When Pt4Ag4Cd (space group I4/mmm) is calculated with DFT-r2SCAN, the volume per atom is 16 A^3/atom.
We ran r2SCAN+rVV10 on β-HgS (space group F-43m) and found that its volume per atom is 26 A^3/atom. Experiment gives HgS (F-43m) a volume of 25.05 Å³/atom (diffraction).
When GeC (space group R-3m) (+1.2% biaxial strain in the (0001) plane) is calculated with PBE+D3(BJ), the volume per atom is 13 A^3/atom.
When BiSbCl2 (space group C2/m, #12) is calculated with r2SCAN+D4, the volume per atom is 31 A^3/atom.
When manganese phosphide (space group P4/nmm, #129) is calculated with DFT-r2SCAN, the volume per atom is 20 A^3/atom. As measured, MnP (Pnma) has a volume of 12.34 Å³/atom (diffraction).
We ran DFT-HSE06 on Ra2SrO6 (space group Immm, #71) and found that its volume per atom is 17 A^3/atom.
We ran PET-OMat-S (machine-learned potential) on VGeSi (space group F222, #22) and found that its volume per atom is 14 A^3/atom.
When ZnCd3Se4 (space group P-43m) is calculated with DFT-PBE, the volume per atom is 28 A^3/atom.
We ran DFT-r2SCAN on Ta3Ti2Ba2O9 (space group P4/mmm, #123) and found that its volume per atom is 13 A^3/atom.
We ran DFT-PBE on CsSn(CO3)F (space group P-6m2) and found that its volume per atom is 18 A^3/atom.
When γ-CuTi (space group P4/nmm, #129) (-1.2% biaxial strain in the (110) plane) is calculated with DFT-PBE, the volume per atom is 14 A^3/atom. Experimentally, unstrained CuTi (P4/nmm) has a volume of 14.22 Å³/atom (diffraction).
We ran DFT-r2SCAN on ZnMgO2 (space group P3m1, #156) and found that its volume per atom is 12 A^3/atom.
We ran DFT-r2SCAN on orthorhombic lanthanum yttrium oxide and found that its volume per atom is 15 A^3/atom.
When antifluorite diberyllium boride (space group Fm-3m, #225) is calculated with DFT-PBEsol, the volume per atom is 8 A^3/atom. Experiment gives it a volume of 8.49 Å³/atom (diffraction).
When K (space group Im-3m) is calculated with PBE+D4, the volume per atom is 71 A^3/atom. Experiment gives K (Im-3m) a volume of 71.77 Å³/atom (66 K, diffraction).
When Ta2BiSe4 (space group R-3m, #166) is calculated with r2SCAN+D4, the volume per atom is 23 A^3/atom.
When B20 PtAl (space group P213) is calculated with DFT-r2SCAN, the volume per atom is 15 A^3/atom.
We ran DFT-HSE06 on β-yttrium pyrosilicate (space group C2/m, #12) and found that its volume per atom is 13 A^3/atom. Experimentally, it has a volume of 12.91 Å³/atom (100 K, diffraction).
When Ga6Pt6RhSc4 (space group Im-3m, #229) is calculated with DFT-r2SCAN, the volume per atom is 16 A^3/atom.
We ran MACE-MPA-0 (machine-learned potential) on AlRh4Zr2Sb (space group R-3m, #166) (+2% biaxial strain in the (0001) plane) and found that its volume per atom is 17 A^3/atom.
When InAl3O6 (space group R3, #146) is calculated with DFT (LDA), the volume per atom is 9 A^3/atom.
We ran DFT-r2SCAN on Eu2Pd4PtAu (space group P4/mmm) and found that its volume per atom is 18 A^3/atom.
We ran DFT-r2SCAN on Sn2In2Li2Cs (space group R-3m, #166) and found that its volume per atom is 30 A^3/atom.
We ran DFT-r2SCAN on ScZrTaB6 (space group P6mm) and found that its volume per atom is 10 A^3/atom.
We ran PET-OMAD-S (machine-learned potential) on ScCaGeH (space group P-6m2, #187) and found that its volume per atom is 19 A^3/atom.
When silicon-I is calculated with GFN1-xTB (tight binding), the volume per atom is 22 A^3/atom. Experiment gives Si (Fd-3m) a volume of 20.02 Å³/atom (diffraction).
We ran r2SCAN+rVV10 on Al2SrSi (space group Cmcm, #63) and found that its volume per atom is 22 A^3/atom.
When tetragonal Ba-122 is calculated with SCAN (remark: doubtful: a missing or small moment may come from starting with too little spin, or none), the volume per atom is 19 A^3/atom. Experimentally, it has a volume of 20.43 Å³/atom (293 K, diffraction).
When Bi2SnTe4 (space group R-3m) is calculated with optB86b-vdW, the volume per atom is 34 A^3/atom.
We ran r2SCAN+rVV10 on Ti3Na2S6 (space group R-3, #148) and found that its volume per atom is 19 A^3/atom.
We ran r2SCAN+rVV10 on Li2VS2 (space group P-3m1) and found that its volume per atom is 15 A^3/atom.
We ran DFT-PBE on WBiSe3 (space group P2_1, #4) and found that its volume per atom is 28 A^3/atom.